Calculated properties

Calculations on UCd2O5 (space group C2/c, no. 15) (+1% equibiaxial strain in (001)) with DFT-HSE06 yield a theoretical electronic band gap of 3.9 eV.
With B3PW91, we obtain for Rb3BAs2 (space group C2/c, no. 15) ([001]–[010] shear strain: +5.4%) a theoretical electronic band gap of 2.5 eV.
Calculations on the K2OsBr6 (001) surface (space group C2/m, no. 12) (d_slab = 11.9 Å) with DFT-HSE06 yield a theoretical electronic band gap of 1.4 eV.
Calculations on RbInS2 (space group I-4m2, no. 119) (using the KInS2 cell parameters) with DFT-HSE06 yield a theoretical electronic band gap of 2.9 eV.
With DFT-HSE06, we obtain for Cs3Ag3Sb2 (space group R-3m, no. 166) a theoretical electronic band gap of 1.8 eV.
With DFT-HSE06, we obtain for Sr3ZnO4 (space group Cmmm) a theoretical electronic band gap of 3.5 eV.
With DFT-HSE06, we obtain for Tl2V3Br8 (space group C2/m, no. 12) a theoretical electronic band gap of 3.4 eV.
Calculations on the LaIr4Ge6 (001) surface (space group I-42m, no. 121) (d_slab = 13.4 Å) with DFT-PBEsol yield a theoretical electronic band gap of 0.0 eV.
With DFT-HSE06, we obtain for xenotime-type ScPO4 (under uniaxial strain of +2.4% in the [100] direction) a theoretical electronic band gap of 6.6 eV. Experimentally, unstrained ScPO4 (I41/amd) has a band gap of 7.2 eV.
With DFT-HSE06, we obtain for C22H12S2 (space group P1, no. 1) a theoretical electronic band gap of 1.9 eV.
Calculations on HgGa2SeS3 (space group P1, no. 1) with DFT-HSE06 yield a theoretical electronic band gap of 2.4 eV.
Calculations on Li2InCl3 (space group Immm, no. 71) with HSEsol yield a theoretical electronic band gap of 3.6 eV.
Calculations on Am3TaO6 (space group P21/c, no. 14) with DFT-HSE06 yield a theoretical electronic band gap of 0.9 eV.
With DFT-r2SCAN, we obtain for La7YO12 (space group Pm) (at 12 GPa) a theoretical electronic band gap of 2.6 eV.
With DD-RSH-CAM, we obtain for Sr2CaO3 (space group P-3m1) a theoretical electronic band gap of 6.3 eV.
With r2SCAN+D3(BJ), we obtain for Ag4CaAs2 (space group R-3m, no. 166) (using the Ag4CaSb2 cell parameters) a theoretical electronic band gap of 0.0 eV.
Calculations on LiSm2FeO6 (space group P21/c, no. 14) with DFT-HSE06 (remark: 4f levels left out) yield a theoretical electronic band gap of 2.8 eV.
Calculations on Mo3S3Br (space group R-3, no. 148) with DFT-r2SCAN yield a theoretical electronic band gap of 0.0 eV. Measurements on it find a band gap of 0 eV (PbMo6S8 type, a metal, no gap).
Calculations on SbGa3Se4Te2 (space group Cm) (+0.8% uniaxial strain along [100]) with GW (G0W0@PBEsol) yield a theoretical electronic band gap of 1.3 eV.
Calculations on NaCaIrH6 (space group F-43m, no. 216) with DFT-HSE06 yield a theoretical electronic band gap of 4.8 eV.
With r2SCAN+D4, we obtain for Si2CN4 (space group Aea2, no. 41) (+1% equibiaxial strain in (001)) a theoretical electronic band gap of 4.9 eV.
Calculations on Li2NaTaS4 (space group P-42m, no. 111) (+3% equibiaxial strain in (001)) with evGW@r2SCAN yield a theoretical electronic band gap of 6.7 eV.
With HSE06 with spin-orbit coupling, we obtain for HgZn2Te3 (space group Cc) a theoretical electronic band gap of 1.1 eV.
With B3LYP, we obtain for Li3NiCoMnO6 (space group C2, no. 5) a theoretical electronic band gap of 3.6 eV.